{"compound": "MgNi₅B₂", "space_group": "Immm", "method": "r²SCAN", "imaginary part of the interband dielectric function at 3 eV": 12, "imaginary part of the interband dielectric function at 5 eV": 6.7}
{"compound": "(001)-oriented CuInGeSe₄ surface", "space_group": "I-4", "system": "top layer a half-occupied layer of Ge, then 2 Se, from the bulk band edges", "method": "HSE", "surface EA [eV]": 4.1}
{"compound": "Na₃ZrF₈", "space_group": "Cmcm", "method": "r²SCAN", "ΔE_hull [meV/atom]": 56, "energy of cohesion [eV per atom]": 4.51, "ρ [g/cc]": 2.80}
{"compound": "C5H4N2Se2", "space_group": "P21/m", "system": "+1% biaxial strain in the (010) plane", "method": "r2SCAN+rVV10", "calculated band gap [eV]": 0.0}
{"compound": "C16H12CdN6S4", "space_group": "P21/c", "method": "r2SCAN+rVV10", "hydrogen 1s occupation number per atom": 0.6, "mean energy of the filled hydrogen 1s states measured from the valence band edge [eV]": -6.83, "sulfur 3p occupation number per atom": 4.3, "mean energy of the filled sulfur 3p states measured from the valence band edge [eV]": -1.94}
{"compound": "YHf₃N₄", "space_group": "P6₃/mmc", "method": "r²SCAN", "shear elastic modulus [GPa]": 161, "elastic modulus [GPa]": 396}
{"compound": "Y₈S₇", "space_group": "Fm-3m", "method": "r²SCAN", "formation enthalpy [eV per atom]": -2.1}
{"compound": "SbTl on amorphous HfO2", "method": "r2SCAN with HSE06 band edges", "remark": "a learned potential made the glass; doubtful", "Schottky barrier to the valence band [eV]": 3.605}
{"compound": "Mn₃PdPt₁₂", "space_group": "P4/mmm", "method": "r²SCAN", "magnitude of the spin contribution to the manganese magnetic moment in the presence of SOC [μB]": 4.06}
{"compound": "Ca₂TiO₄", "space_group": "Pbam", "method": "G0W0 from r2SCAN", "bandgap calculated with G0W0 [eV]": 4.87}
{"compound": "Cr₃FeP₄", "space_group": "Pm", "method": "r2SCAN + spin-orbit coupling", "μ_orb of Fe (spins ∥ b) [μB]": 0.002}
{"compound": "(001)-oriented Sr₃ZnCoO₆ surface", "space_group": "C2/c", "system": "top layer O, then Co, from the bulk band edges", "method": "r2SCAN+U", "E_vac − E_VBM [eV]": 6.2}
{"compound": "Mg₄SiS₆", "space_group": "Cc", "method": "r²SCAN", "maximum e33 over all directions [C/m2]": 0.45, "maximum longitudinal piezoelectric strain constant [pC/N]": 10.8, "maximum shear piezoelectric coefficient d [pC/N]": 20.3, "unsigned hydrostatic piezo coefficient dh [pC/N]": 3.3, "piezoelectric voltage constant g33 maximized over crystal orientation [mV m/N]": 113, "max. thickness-mode k² [%]": 3.3}
{"compound": "Tl₂Au₂UTe₄", "space_group": "C2/m", "method": "r2SCAN+rVV10", "ΔE_hull [meV/atom]": 12, "energy of cohesion [eV per atom]": 3.63, "ρ [g/cc]": 9.47, "DFT+SOC formation energy [eV per atom]": -0.439}
{"compound": "LiAc₂USe₆", "space_group": "R3", "method": "r2SCAN+rVV10", "formation enthalpy [eV per atom]": -1.8}
{"compound": "Cu₈Mg₃O₁₆", "space_group": "P-4", "method": "r²SCAN", "average volume per atom [Å³ per atom]": 10}
{"compound": "Hf", "space_group": "P6₃/mmc", "method": "r²SCAN", "plasma frequency [eV]": 4.39, "square root of the mean-square Fermi velocity [×10⁵ m/s]": 3.81, "ρ·λ [×10⁻¹⁶ Ω m²]": 10.2, "ωp,min [eV]": 3.47, "highest plasma frequency ωp in any direction [eV]": 4.78, "figure of merit ρλ along the optimal transport axis [×10⁻¹⁶ Ω m²]": 8.72}
{"compound": "Cu3NbSeS3", "space_group": "R3m", "system": "(11-20) surface, ending in half a plane of Cu2S2 over CuNbSeS", "method": "r²SCAN", "outward relaxation of surface S atoms relative to the slab center [angstrom]": 0.00, "outward relaxation of surface Cu atoms relative to the slab center [angstrom]": -0.42}
{"compound": "BaSr₂V₂O₈", "space_group": "R-3m", "method": "r²SCAN", "NN V–O separation [angstrom]": 1.71, "NN Sr–O separation [angstrom]": 2.50, "NN Ba–O separation [angstrom]": 2.71}
{"compound": "ZnMnF₆", "space_group": "P-31c", "observed": "ZnMnF6 (phase not stated): saturation moment per atom 0.359 μB (4.2 K)", "method": "r2SCAN+U", "net magnetic moment μ [μ_B/atom]": 0.4}
{"compound": "Ni₂Pd₆Ag", "space_group": "P-6m2", "method": "r²SCAN", "calculated band gap [eV]": 0.0}
{"compound": "NaCuHgSiSSe₃", "space_group": "P1", "method": "r²SCAN", "softest optical mode frequency at q = 0 (negative if unstable) [cm^-1]": 31.16}
{"compound": "Sn₄PbCdSe₆", "space_group": "C2/m", "method": "GGA-PBEsol", "average volume per atom [Å³ per atom]": 26}
{"compound": "Ag₂PdSnF₈", "space_group": "P-1", "method": "GGA-PBEsol", "formation enthalpy [eV per atom]": -1.6}
{"compound": "ScHf2Zn9", "space_group": "R-3m", "method": "r²SCAN", "principal EFG component Vzz at the Sc site [×10²¹ V/m²]": -0.57, "asymmetry parameter η of the Sc EFG tensor": 0.00, "magnitude of the Sc quadrupole coupling constant [MHz]": 3.02, "highest ν_NQR(Sc) [MHz]": 0.646, "principal EFG component Vzz at the Hf site [×10²¹ V/m²]": 8.51, "asymmetry parameter η of the Hf EFG tensor": 0.00}
{"compound": "Ca₂VF₈", "space_group": "C2/m", "method": "r2SCAN+U shifted to the HSE06 gap", "n(0)": 1.54, "ε_inf": 2.37, "n at 589 nm": 1.55, "birefringence in the long-wavelength limit": 0.092, "birefringence (λ = 589 nm)": 0.099, "Abbe value": 51}
{"compound": "Cu₃Nb₇O₁₉", "space_group": "P6₃/m", "method": "r²SCAN", "ρ [g/cc]": 5.59, "E_hull (compound itself excluded from the hull) [meV/atom]": 34, "energy of cohesion [eV per atom]": 6.30}
{"compound": "RbMoO(PO₄)Cl", "space_group": "P4/nmm", "method": "r2SCAN+U", "stiffness coefficient c11 [GPa]": 207, "stiffness coefficient c12 [GPa]": 24.6, "stiffness coefficient c13 [GPa]": 13.4, "stiffness coefficient c33 [GPa]": 45.4, "stiffness coefficient c44 [GPa]": 0.3, "stiffness coefficient c66 [GPa]": 23.6}
{"compound": "tetragonal BaWO₄", "observed": "bulk modulus 52 GPa (scheelite, 300 K, powder x-ray diffraction under pressure)", "method": "r²SCAN", "bulk modulus B0 [GPa]": 63}
{"compound": "C₁₀H₈ClN₃O₂Zn", "space_group": "P-1", "method": "r2SCAN+rVV10", "stiffness coefficient c45 [GPa]": -4.0, "stiffness coefficient c46 [GPa]": -0.3, "stiffness coefficient c56 [GPa]": 1.1}
{"compound": "Li₃Gd(BO₃)₂", "space_group": "P2₁/c", "method": "r2SCAN shifted to the HSE06 gap", "n (E ∥ b, λ = 589 nm)": 1.63, "refractive index (589 nm, 51° from c)": 1.66, "real part of the refractive index at 589 nm with the electric field 24° off the a axis": 1.67}
{"compound": "V₂Si₄O₁₁", "space_group": "P-1", "system": "600 K", "method": "r2SCAN+U", "Λ_median of heat-carrying phonons [nm]": 13, "v_median of heat-carrying phonons [km/s]": 3.4, "median lifetime of the phonons responsible for heat conduction [ps]": 3.2}